Calculated properties

ErYO2Se (P3m1, #156) was studied in r²SCAN, where its energy separation between the two highest valence bands equals 0.00 eV.
As measured, YTaO4 (P2/c) has an optical gap of 5.1 eV (at an unstated temperature, from absorption and luminescence, on a powder). Within PBEsol0, Sc substituting for Ta in M'-YTaO4 (P2/c) (1 in 4) is found to have a calculated widest DOS gap near the Fermi level E_F of 3.679 eV, a calculated HOMO-LUMO gap of 2.683 eV, a net spin magnetization integrated over the cell of 2 Bohr magnetons and a largest local magnetic moment (spin contribution) of 0.788 Bohr magnetons.
Within r²SCAN, GeRuSe (Pmn21) is found to have an average longitudinal optical (LO) phonon energy of 30 meV.
In the lab, K3NiO2 (P41212) shows a volume of 21.34 Å³/atom (diffraction). K3NiO2 (P42/mnm) was studied in r²SCAN, where its atomic volume equals 21.0 Å3/atom.
Within r2SCAN+rVV10, C6H4Au2Cl6N2S2 (C2/c, #15) is found to have a per-atom electron population of the occupied Au(5d) states of 9.0, a gold 5d band centre (filled states only, valence band top at zero) of -4.22 eV, a per-atom electron population of the occupied C(2p) states of 2.7, a carbon 2p band centre (filled states only, valence band top at zero) of -5.25 eV, a per-atom electron population of the occupied N(2p) states of 3.5 and a nitrogen 2p band centre (filled states only, valence band top at zero) of -5.76 eV.
Ag2ZrAl (Fm-3m) was studied in r²SCAN, where its DOS at E_F equals 0.33 per eV per atom.
Within r2SCAN + spin-orbit coupling, K2HgSnPo4 (I-42m, #121) is found to have a r2SCAN-calculated gap including spin-orbit effects of 0.00 eV.
Within HSE06, CaPd2GeSi (P4/nmm, #129) is found to have a calculated band-gap energy of 0.00 eV.
Ta4W (R-3m, #166) was studied in PET-OMat-S (machine-learned potential), where its lowest optical phonon frequency at Γ (imaginary shown as negative) equals 114.8 cm-1.
Within a learned potential, amorphous Ge31Sb21Se26.4Te21.6 is found to have a mass density of 5.251 g cm⁻³, a total atomic number density of 32.770 atoms/nm³ and an average number of nearest neighbors per atom of 3.028.
K3CaPu2O6 (C2/m, #12) was studied in r²SCAN, where its Pu local moment equals 4.01 Bohr magnetons.
Within HSE06, the Bi 4f7/2 core level of Bi2TeO6 (Cmce) is found to have a binding energy E_B (E_VBM = 0) of 155.23 eV.